CuAlS₂(110) covered by LiBr(100) was studied in r2SCAN+rVV10 with HSE06 band edges, where its valence-band offset (LiBr minus CuAlS₂) equals -1.96 eV and its conduction-band offset (LiBr minus CuAlS₂) equals 1.04 eV.

8-manganese tetraphosphide was studied in DFT-r2SCAN, where its hydrostatic pressure coefficient of the energy gap equals 9.8 meV/GPa, its calculated band gap volume deformation potential equals -1.39 eV, its calculated aV (lowest direct gap) equals -1.39 eV and its bulk modulus under hydrostatic loading equals 142 GPa.

orthorhombic AuY₂(010) [Pnma] was studied in DFT-r2SCAN, where its γ_surf equals 1.18 J/m^2.

orthorhombic CsDySe₃Zn(130) [Cmcm] (terminated by Zn over Cs) was studied in r2SCAN+rVV10, where its Δz of surface Zn (positive away from the slab center) equals -0.48 Å.

Within r2SCAN+rVV10, orthorhombic Au₂BiSr₂ [Immm] is found to have an unscreened Drude ħω_p of 4.54 eV, an unscreened plasma energy (minimum over polarisation directions) of 3.06 eV, a lowest plasmon energy of 9.05 eV, a solar energy absorption of an opaque layer of 48 %, a VLT (10 nm film) of 23 % and a spectral extent of optical hyperbolicity of 0.00 eV.

A calcium vacancy in cubic dicalcium germanide (Ca₂Ge) [Fm3̄m] (in the growth regime where the defect forms most readily) was studied in r2SCAN with HSE06 band edges (remark: further charges may be stable), where its formation energy for EF in the middle of the band gap equals 2.59 eV.

tetragonal CoPdPt₂ [P4/mmm] was studied in PET-OMat-S (machine-learned potential), where its C44 equals 88.72 GPa, its Poisson's ratio (Hill) equals 0.321, its isotropic aggregate VP equals 4.295 km s⁻¹, its polycrystalline transverse sound velocity equals 2.207 km s⁻¹ and its Debye temperature (elastic) equals 302.2 K.

rhombohedral Ni₄O₈Sr [R3̄m] was studied in r2SCAN+U, where its electron effective mass m* equals 2.80 m0.

Within DFT-r2SCAN, triclinic GaO₃PS [P1] (remark: without LO-TO splitting) is found to have a top zone-centre optical mode of 1060 cm-1.

trigonal Au₆MgZn₂ [P3̄m1] was studied in DFT-r2SCAN, where its avg. Bader charge (Mg) equals 1.64 e, its avg. Bader charge (Au) equals -0.48 e and its avg. Bader charge (Zn) equals 0.63 e.

monoclinic zinc tungstate (ZnWO₄) [P2/c] (uniaxial [010] strain of -2%) was studied in DFT-HSE06, where its mean atomic volume equals 10.9 Å^3/atom. Experimentally, unstrained ZnWO4 (P2/c) has a volume of 11.03 Å³/atom (diffraction).

Within SevenNet-l3i5 (machine-learned potential), orthorhombic ordered W₀.₇₅Mo₀.₂₅ [Cmmm] (keeping the W₃Cr lattice) is found to have a lowest Γ-point phonon frequency excluding acoustic modes (imaginary reported as negative) of 53.68 cm-1.